First-principles data

formula & symmetry & system & functional & result & experiment \\
\hline
CaHo$_{4}$N$_{4}$ & P2/m, no. 10 & - & DFT (r2SCAN) & density ρ 8.51 g/cm^3; decomposition energy (negative if stable) 113 meV atom⁻¹; D(E$_{F}$) 0.17 per eV per atom & - \\
TlBa$_{2}$NpF$_{8}$ & I-4m2, no. 119 & - & DFT (r2SCAN) & electron DOS effective mass 5.4 m0; N$_{c}$ at 300 K 3.1e+20 cm⁻³; separation between the lowest conduction band and the next one of the same spin 0.04 eV; effective hole mass for density of states calculations 24 m0; effective density of states for holes at T = 300 K 2.9e+21 cm⁻³; energy offset ΔE to the next same-spin valence band 0.03 eV & - \\
Sc$_{3}$P$_{2}$ & Pnma, no. 62 & - & phonons alone in r2SCAN, at 300 K & r2SCAN electron mean free path at 300 K, including any spin-orbit correction 5.1 nm; resistivity due to phonon scattering at 300 K, calculated with the r2SCAN functional and any correction for spin-orbit interaction 66.59 micro-ohm cm & - \\
Fe3Si & Fm-3m & - & BEEF-vdW & G (polycrystalline average) 84.4 GPa; isotropic modulus of elasticity E 222 GPa; Poisson's ratio (polycrystalline average) 0.317; C$_{11}$ 254 GPa; C$_{12}$ 178 GPa; C$_{13}$ 178 GPa & shear modulus 88 GPa (experimental value quoted from Rausch and Kayser), Young's modulus 203.07 GPa, C11 232 GPa (single crystal, 293 K, ultrasonic), C12 156 GPa (single crystal, 293 K, ultrasonic) \\
K2TeBr4I2 & I4/m & - & DFT (r2SCAN) & low-frequency dielectric constant 9.1 & - \\
Ga$_{2}$TeS$_{2}$ & Cc, no. 9 & - & hybrid DFT (HSE06) & computed bandgap energy 2.71 eV & - \\
ordered Ge$_{0.7}$Si$_{0.3}$ & R3m, no. 160 & biaxially strained by +0.8% in the (11-20) plane & MACE-MPA-0 (machine-learned potential) & mean atomic volume 22.6 A^3/atom & - \\
Sc8Pd2Pt & C2/m & - & DFT (r2SCAN) & saturation magnetic polarisation J$_{s}$ 0.040 T; spin polarization at E$_{F}$ 9 % & - \\
AgScSe$_{2}$ & P-3m1, no. 164 & - & DFT (r2SCAN) & Froehlich coupling parameter of the electron polaron 1.03; polaron binding energy E$_{pol}$ (electron) 27 meV; electron polaron mass 0.73 m0; Fröhlich electron-phonon coupling parameter for holes 0.768; binding energy of the hole polaron 20 meV; hole polaron effective mass 0.43 m0 & - \\
SrWO4 & Cmc21 & - & DFT (r2SCAN) & density ρ 6.89 g/cm^3 & SrWO4 (tetragonal, I41/a): density 6.372 g/cm³ (X-ray) \\
Sr$_{9}$Cu$_{2}$Zn$_{4}$O$_{14}$ & C2/m, no. 12 & temp. 300 K & DFT (r2SCAN) & a-axis lattice thermal conductivity 3.0 W m⁻¹ K⁻¹; lattice contribution to the b-axis thermal conductivity 4.5 W m⁻¹ K⁻¹; phonon thermal conductivity parallel to c 2.5 W m⁻¹ K⁻¹ & - \\
LaMg$_{3}$Bi$_{3}$ & R-3, no. 148 & substitutional Li on the Mg site & DD-RSH-CAM & (−/0) thermodynamic transition level above the valence band edge 0.01 eV; (−/0) thermodynamic transition level below the conduction band edge 0.92 eV & - \\